Na2LaNdSe4 (P2/m); r²SCAN+rVV10 (remark: 4f levels left out); energy above hull: 1 meV/atom; density: 4.88 g/cm³
CaNi2Al10 (Cmcm); DFT-r2SCAN; field gradient Vzz (Ca): -0.49 ×10²¹ V/m²; field gradient's asymmetry (Ca): 0.69; quadrupole coupling size (Ca): 0.484 MHz; highest NQR line (Ca): 0.099 MHz; field gradient Vzz (Ni): 0.86 ×10²¹ V/m²; field gradient's asymmetry (Ni): 0.94
EuNi2B2C (I4/mmm); DFT-r2SCAN; plasma frequency: 3.14 eV; rms Fermi velocity: 2.68 ×10⁵ m/s; resistivity times mean free path: 15.5 ×10⁻¹⁶ Ω m²; lowest plasma frequency: 2.83 eV; highest plasma frequency: 3.29 eV; resistivity times mean free path along best axis: 13.7 ×10⁻¹⁶ Ω m²
C13H12N2O2 (P-1), at p = 2 GPa; rVV10; calculated smallest direct gap: 2.084 eV
MgZnO2 (P3m1); DFT-r2SCAN; electron mass (in the ab plane): 0.29 m_e; electron mass (along c): 0.31 m_e
Hg2Sn3Se8 (C2/m); DFT-HSE06; calculated least direct gap: 0.92 eV
Na2CdRh2O6 (C2/m); DFT-HSE06; sizes of the largest moments within atomic spheres (Rh): 0.58 μB
CuInTe2 (Pmn21); DFT-HSE06; calculated least direct gap: 0.36 eV; calculated band gap with spin-orbit coupling: 0.24 eV; calculated least direct gap with spin-orbit coupling: 0.24 eV; vs measured: CuInTe2 (I-42d): band gap = 0.96 eV (approximate), band gap = 0.95 eV